Simulation summary

1. Sc2Ni2Al in C2/c: r2SCAN Re εr at 633 nm wavelength -3.2, imaginary part of the dielectric function at 633 nm 17
2. NaBaTiNbO₆ in F4̄3m, cubic: r2SCAN ⟨q_Bader⟩(Na) 0.91 e, ⟨q_Bader⟩(Ba) 1.58 e, ⟨q_Bader⟩(Ti) 2.36 e, ⟨q_Bader⟩(Nb) 2.85 e, ⟨q_Bader⟩(O) -1.28 e
3. SrAu₅In in I4̄m2, tetragonal: r2SCAN adsorption energy of COOH calculated with the r²SCAN functional -1.36 eV, adsorption energy of HCOO calculated with the r²SCAN functional -2.42 eV, r2SCAN adsorption energy difference (COOH minus HCOO) 1.065 eV
4. C₁₅H₁₄N₂O₂S in P1̄, triclinic: r2SCAN+rVV10 shifted to the HSE06 gap photon energy hν at the 1 per micron onset of direct absorption 3.12 eV, computed absorption onset relative to the band gap 0.02 eV, photon energy hν at the 10 per micron onset of direct absorption 3.16 eV, α_dir(589 nm) 0.00 per μm, ideal solar cell efficiency for a 0.5 μm thick absorber with direct absorption only 2.9 %
5. BiAl₂SbO₈ in Cmmm, orthorhombic: r2SCAN square root of the per-axis mean-square displacement (MSD) of Bi at 298 K 0.053 angstrom, square root of the per-axis mean-square displacement (MSD) of Al at 298 K 0.060 angstrom, square root of the per-axis mean-square displacement (MSD) of Sb at 298 K 0.049 angstrom, square root of the per-axis mean-square displacement (MSD) of O at 298 K 0.069 angstrom
6. LiNbO3 in Pca21: r2SCAN average volume per atom 10.6 Å³/atom [experiment: LiNbO3 (R3c): volume = 10.61 Å³/atom (293 K, diffraction)]
7. BiSb₃Te₆ in R3m, rhombohedral, temperature: 300, bands: hse06, doping: 19: Boltzmann transport at a constant relaxation time (r2SCAN's bands fitted to HSE06's, with spin-orbit coupling) S (ne = 10¹⁹ cm⁻³, T = 300 K, constant τ) -186 μV/K, transport effective mass at an electron density of 10¹⁹ cm⁻³ and 300 K 0.23 mₑ, Nv*K* (n-type, 10¹⁹ cm⁻³, 300 K) 2.4, power factor S²σ at optimal electron doping at 300 K for a relaxation time of 10 fs 4.6 μW/(cm K²), n-type PF_max (best axis, 300 K, τ = 10 fs) 6.5 μW/(cm K²), best-to-worst-axis S²σ ratio at 300 K, at the electron concentration that maximises the best-axis S²σ 7.1
8. Ba2FeV2O8(OH) in P21/m: r2SCAN+U shifted to the HSE06 gap photon energy hν at the 1 per micron onset of direct absorption 3.97 eV, computed absorption onset relative to the band gap 0.04 eV, photon energy hν at the 10 per micron onset of direct absorption 4.42 eV, α_dir(589 nm) 0.00 per μm, ideal solar cell efficiency for a 0.5 μm thick absorber with direct absorption only 0.0 %